Calculations on orthorhombic CsYbCoO3 (Cmcm) with HSE06 yield a sizes of the largest moments within atomic spheres (Co) of 2.42 μB and a sizes of the largest moments within atomic spheres (Yb) of 0.97 μB.

With r²SCAN, we obtain for monoclinic BaAu2Zn3 (C2/m) an elastic constant (C46) of -8.8 GPa.

With r2SCAN+rVV10, we obtain for cubic diammonium hexachloropalladate (Fm-3m) a field gradient Vzz (N) of 0.00 ×10²¹ V/m², a field gradient Vzz (H) of 3.14 ×10²¹ V/m², a field gradient's asymmetry (H) of 0.00, a quadrupole coupling size (H) of 0.217 MHz, a highest NQR line (H) of 0.163 MHz and a field gradient Vzz (Pd) of 0.00 ×10²¹ V/m².

Calculations on orthorhombic ordered Sn0.75Si0.25 (Pmma) with HSE06 yield a formation energy of 0.1 eV/atom.

With r²SCAN, we obtain for gallium substituting for zinc in cubic ScAuZnIn (F-43m) (1/8 substitution) a density of states within about 0.4 eV of the Fermi level of 0.340 states/eV per atom.

Calculations on the (100) surface plane of orthorhombic CaMn2NP (Cmcm) (film thickness 5.3 Å) with PBEsol yield a surface energy of 2.0 J/m2.

With r2SCAN+rVV10 with HSE06 band edges, we obtain for the ZrS3(001) [P21/m]/OsAl2(101) [I4/mmm] interface a valence offset (film less substrate) of -1.71 eV and a conduction offset (film less substrate) of -0.779 eV.

Calculations on monoclinic LiNi2P3O10 (P21/m) with r2SCAN+U yield a rms displacement at 298 K (P, a) of 0.063 Å, a rms displacement at 298 K (P, b) of 0.068 Å, a rms displacement at 298 K (P, c) of 0.060 Å, a rms displacement at 298 K (O, a) of 0.085 Å, a rms displacement at 298 K (O, b) of 0.089 Å and a rms displacement at 298 K (O, c) of 0.082 Å.

Calculations on HfZrTiSe6 (P312) with r2SCAN+D3(BJ) yield a volume of 24 Å³/atom.

Calculations on hexagonal Y3Co8Sn4 (P63mc) with r²SCAN (remark: metallic, and in good metals electrons carry most of the heat) yield a bulk over shear modulus of 2.30, a longitudinal sound speed of 4.73 km/s, a transverse sound speed of 2.48 km/s, a mean sound speed of 2.77 km/s, a Debye temperature of 321 K and a minimum lattice thermal conductivity of 0.81 W/(m K).

With r2SCAN0, we obtain for tetragonal calcium dioxide (I4/mmm) a formation energy of -2.1 eV/atom. As measured, it has a formation enthalpy of -157.4 kcal/mol.

With r2SCAN+rVV10, we obtain for C14H12O5S (P-1) an electron effective mass of 20.00 m_e.

Calculations on tetragonal LaPd5Ag2 (I4/mmm) with r²SCAN yield a permittivity at 633 nm (ε1) of -1.1 and a permittivity at 633 nm (ε2) of 24.

Calculations on the (001) surface of NiPd5 (P4/mmm) (ending in Pd over Pd, Pd and Ni and, on the other side, ending in Pd over Pd and Ni) with r²SCAN yield a mean surface energy of 1.72 J/m² and a mean tensile surface stress averaged over directions of 2.0 N/m.

With r2SCAN+rVV10, we obtain for monoclinic RaTeF (C2/m) a formation energy of -2.7 eV/atom.

Calculations on tetragonal CeAu2Al2 (P4/nmm) with r²SCAN yield a mean on site force constant (Ce) of 80 N/m, a mean on site force constant (Au) of 104 N/m and a mean on site force constant (Al) of 110 N/m.

Calculations on tetragonal TaNi4 (I4/m) with r²SCAN yield a formation energy of -0.2 eV/atom.

Calculations on monoclinic Ba2Ag2Zn (C2/m) with r²SCAN yield a formation energy of -0.2 eV/atom.

With r²SCAN, we obtain for tetragonal Sc5Ni2Sb (I4/mcm) a states at Fermi level with spin-orbit coupling of 0.82 per eV per atom.

Calculations on KNd2CuS4 (Cmcm) with r²SCAN yield a volume of 25 Å³/atom. In the lab, it shows a volume of 24.27 Å³/atom (diffraction).

With r²SCAN, we obtain for Rh2Ir9Pt (P4/mmm) a nearest neighbours (Ir–Ir) of 2.70 Å, a nearest neighbours (Rh–Ir) of 2.70 Å and a nearest neighbours (Ir–Pt) of 2.72 Å.

Calculations on the (111) surface plane of monoclinic sodium trifluorocuprate (P21/c) (outermost layer 2 F, subsurface F, from the bulk band edges) with HSE06 yield a surface electron affinity of 4.0 eV.

Calculations on rhombohedral MgMnTa2Se6 (R-3m) with r2SCAN+rVV10 yield a formation energy of -0.9 eV/atom.

With r2SCAN+rVV10, we obtain for the RhSi(110) [P213]/InGaAs2(112) [P-4m2] [zincblende (110)] interface a shortest distance across of 2.31 Å and an interface dipole of 0.60 eV.